Computed values

formula; space group; system; functional; remark; result; lab value
monoclinic Sc5TaC4; C2/m, No. 12; -; DFT (r2SCAN); -; E_form -0.68 eV per atom; -
SrIrSn2Ge; I4mm; -; DFT (r2SCAN); -; "average net Bader charge per Sr atom 1.41 e; average net Bader charge per Ir atom -1.41 e; average net Bader charge per Sn atom 0.19 e; average net Bader charge per Ge atom -0.40 e"; -
CoAl6Ge2; P31m; neutral Ge vacancy, 27-atom cell; r2SCAN+SOC; -; density of states N(E) averaged over approximately EF ± 0.4 eV 0.305 states/eV per atom; -
orthorhombic Ca2NiPd2; Cmce, No. 64; -; DFT (r2SCAN); -; K0 78 GPa; -
La6PtSe2S3; C2/m; -; r2SCAN+rVV10; -; electronic density of states at the Fermi level N(EF) 0.47 per eV per atom; -
monoclinic BaNi2Si2; C2/m, No. 12; -; OFR2; -; calculated energy gap 0.00 eV; -
orthorhombic Mg6AgSn5; Cmmm, No. 65; -; DFT (r2SCAN); -; worst-axis ρ0λ 16.2 ×10⁻¹⁶ Ω m²; -
tetragonal Sr2Pd4Sn3Sb; P-4m2, No. 115; -; DFT (r2SCAN); -; "average QTAIM atomic volume of Sr 19.7 Å³; average QTAIM atomic volume of Pd 23.9 Å³; average QTAIM atomic volume of Sn 24.3 Å³; average QTAIM atomic volume of Sb 26.6 Å³"; -
orthorhombic GaVSe4; Pnc2, No. 30; -; DFT (r2SCAN); -; lowest zone-center optical phonon frequency (negative if imaginary) 43.58 1/cm; -
orthorhombic Zr3SnP; Cmcm, No. 63; -; DFT (r2SCAN); -; "Drude plasma energy ħΩ_p 2.82 eV; root-mean-square Fermi velocity 3.29 ×10⁵ m/s; product of resistivity and mean free path 21.8 ×10⁻¹⁶ Ω m²; smallest intraband plasma frequency 2.28 eV; ωp,max 3.46 eV; figure of merit ρλ along the optimal transport axis 15.3 ×10⁻¹⁶ Ω m²"; -
triclinic C20H11F2NO2; P-1, No. 2; -; r2SCAN+rVV10; -; volume per atom 9.8 Å^3/atom; -
ZnRh2O4; Fd-3m; V on Rh's site; r2SCAN with HSE06 band edges; -; emission FWHM at 300 K for electron capture in charge state +1 0.34 eV; -
tetragonal ZnMnSnO4; P4122, No. 91; -; r2SCAN+U; -; "Pugh's ductility index (B/G) 2.48; longitudinal speed of sound 6.30 km s⁻¹; transverse elastic wave velocity vt 3.23 km s⁻¹; average sound velocity 3.62 km s⁻¹; θ_Debye 470 K; theoretical minimum κL 1.4 W m⁻¹ K⁻¹"; -
ZnAl2O4(111)/AlGa3N4(010) [wurtzite (11-20)] interface; -; -; r2SCAN+rVV10; -; shortest distance across the interface 1.78 angstrom; -
orthorhombic TaNb3V4Al4; Pmm2, No. 25; -; DFT (r2SCAN); -; density of states N(E) averaged over approximately EF ± 0.4 eV 0.807 states/eV per atom; -
AlAsO4; Cmmm; at 600 K; DFT (r2SCAN); -; "median heat-carrier speed in the least thermally conductive direction 3.4 km s⁻¹; κ-weighted median phonon lifetime for transport along the least conductive direction 4.2 ps"; -
rhombohedral Sr6Ni5O15; R32, No. 155; -; r2SCAN+U, Reuss's bound at 300 K; -; r2SCAN+U Reuss bulk modulus BR at 300 K 108.6 GPa; -
hexagonal Eu4OCl6; P63mc, No. 186; 300 K; r2SCAN+rVV10; -; "intragranular κ_lat along the a axis (grain size 100 nm) 0.71 W m⁻¹ K⁻¹; b-axis κph within one 100 nm crystallite 0.71 W m⁻¹ K⁻¹; phonon thermal conductivity in the c direction inside one 100 nm grain 0.66 W m⁻¹ K⁻¹"; -
Ag5(PO4)Se; P4/nmm; Se vacancy, in the growth that favours it most; r2SCAN with HSE06 band edges; further charges may be stable; formation energy (charge 0, Fermi level at VBM) 0.90 eV; -
GeSb2Te; R3m; (10-17) surface; DFT (r2SCAN); may be polar; E_surf 0.32 J m-2; -
tetragonal Hf4MnZn3; P4/mmm, No. 123; -; DFT (r2SCAN); metallic, and in good metals electrons carry most of the heat; "Pugh's ductility index (B/G) 2.05; longitudinal speed of sound 4.37 km s⁻¹; transverse elastic wave velocity vt 2.38 km s⁻¹; average sound velocity 2.65 km s⁻¹; θ_Debye 306 K; theoretical minimum κL 0.76 W m⁻¹ K⁻¹"; -
Ba2GaSbS5; Pnma; -; r2SCAN+rVV10; -; K0 34 GPa; -
amorphous Ge35Sb21S31Te13; -; -; r2SCAN+rVV10; a learned potential made the glass; mass density ρm 4.68 g/cm3; -
La3CuSnS7; P63; -; DFT (r2SCAN); -; "electronic dielectric constant 6.78; ionic permittivity 9.55; refractive index (RI) 2.60; birefringence 0.051; reflectance R (hν < Eg) 0.198; electronic polarizability 44.6 Å³ per formula unit"; -
orthorhombic SrLaGa3O7; Cmm2, No. 35; small electron polaron; DFT (r2SCAN); -; "polaron self-trapping energy 0.11 eV; energy level below the conduction band minimum 2.02 eV; lattice distortion energy 1.91 eV"; -
monoclinic lanthanum(III) molybdate (La2Mo3O12); C2/c, No. 15; 300 K; DFT (r2SCAN); -; "phonon thermal conductivity (κph) 1.4 W m⁻¹ K⁻¹; phonon thermal conductivity of the isotopically pure crystal 1.4 W m⁻¹ K⁻¹; κph with boundary scattering for 100 nm grains 1.2 W m⁻¹ K⁻¹; phonon thermal diffusivity 0.68 mm²/s; ρc_v 2.06 MJ/(m³ K); anharmonic phonon linewidth as a percentage of phonon frequency (weighted by heat capacity) 3.3"; -
cubic LiNbRhIn; F-43m, No. 216; -; DFT-PBEsol; -; "lowest zone-center optical phonon frequency (negative if imaginary) 181.3 1/cm; isotropic average of the lattice thermal conductivity tensor at 300 K 12.68 W m⁻¹ K⁻¹; Tr(κL)/3 at 300 K with zero isotopic mass variance 12.70 W m⁻¹ K⁻¹"; -
Ca2GaNbO6; P21/c; -; DFT (r2SCAN); -; "abs(CQ) for Ga 2.66 MHz; highest zero-field quadrupole resonance frequency of the Ga nuclei 1.35 MHz; EFG tensor eigenvalue Vzz for Nb -1.19 ×10²¹ V/m²; EFG asymmetry (Nb) 0.60; abs(CQ) for Nb 9.23 MHz; highest zero-field quadrupole resonance frequency of the Nb nuclei 1.49 MHz"; -
trigonal Mg3Cd2O4(OH)2; P-3m1, No. 164; -; r2SCAN+rVV10 shifted to the HSE06 gap; -; "direct-transition absorption onset at α = 1 × 10⁴ cm⁻¹ 4.09 eV; calculated blueshift of the absorption onset from the bandgap 0.59 eV; direct-transition absorption onset at α = 10 × 10⁴ cm⁻¹ 4.60 eV; direct absorption coefficient at 589 nm 0.00 per μm; ideal solar cell efficiency η (thickness L = 0.5 μm, direct absorption) 0.4 %"; -
monoclinic NbMoRu2Co2; Cm, No. 8; (001)-plane biaxial strain: -0.5%; DFT (r2SCAN); -; "lattice parameter along the a axis 5.366 angstrom; b-axis lattice constant 8.482 angstrom; c 7.143 angstrom; crystallographic density Dx 10.59 g/cm3; avg. NN distance rNN 2.561 angstrom; shortest Nb nearest-neighbour distance 2.550 angstrom"; -
EuGe2-type CaSi2; P-3m1; -; isotropic Eliashberg theory in r2SCAN; -; isotropic Eliashberg Tc (r2SCAN) 0.0 K; CaSi2 (α-ThSi2 type, I41/amd): superconducting temperature = 1.58 K
schuetteite (trimercury dioxide sulfate); P3121, No. 152; -; r2SCAN+rVV10; -; volume per atom 14.4 Å^3/atom; Hg3O2(SO4) (P31): volume = 14.37 Å³/atom (diffraction)